According to PET-MAD-S 1.6 (machine-learned potential), RbNa2H3 in Immm (+0.75% uniaxial strain along [001]) has a lowest Γ-point phonon frequency excluding acoustic modes (imaginary reported as negative) of 80.31 cm^-1. According to DFT-r2SCAN, C6H8N4O6S2 in C2/c, monoclinic has a band gap Eg neglecting spin-orbit coupling (r2SCAN) of 3.98 eV. At the PET-OMAD-S (machine-learned potential) level, Cu2ZnGeS4 in P-42m, tetragonal shows a c44 of 47.80 GPa, a Voigt-Reuss-Hill Poisson ratio ν_VRH of 0.321, a longitudinal sound velocity vl (polycrystalline) of 5.314 km/s, a transverse wave speed cT in a polycrystalline solid of 2.726 km/s and a θD from the mean sound velocity of 345.8 K. Experimentally, Cu2ZnGeS4 (I-42m) has a Debye temperature of 340 K (polycrystal, from elastic constants, from ultrasonic pulse-echo speeds of sound). According to DFT (LDA), VHf3S4Te4 in P3m1, trigonal (+1.2% [11-20]/[0001] shear strain) has a N(E) within ~0.4 eV of EF of 0.424 states/eV per atom, a spin polarization around the Fermi energy of 29.91 % and a maximum local spin moment of 1.383 Bohr magnetons. According to DFT-r2SCAN, Sc4CBiSb in Cmcm, orthorhombic has a modulus of rigidity of 44.2 GPa, an elastic modulus of 112 GPa, a Poisson ratio (ν) of 0.26, a volumetric mass density of 5.79 g/cm³, a bulk modulus of 78.5 GPa and a universal anisotropy index A^U of 0.92. According to DFT-r2SCAN, InNb4O5F in P4/mmm has a worst-axis resistivity scaling figure of merit ρ0 × λ of 276 ×10⁻¹⁶ Ω m². At the vdW-DF2 level, GdRh2 in Fd-3m shows a μ_spin(Gd) of 6.97 Bohr magnetons. At the PBEsol + SOC level, Ti3TaC4 in Pm-3m, cubic shows an electron–phonon coupling constant λ of 0.37, a percentage of the electron-phonon coupling constant λ from the three lowest branches of 19 %, a critical temperature for superconductivity of 0.35 K, a Tc^aniso of 0.41 K, a critical temperature Tc estimated with McMillan's equation of 0.43 K and an Allen-Dynes superconducting critical temperature of 0.44 K.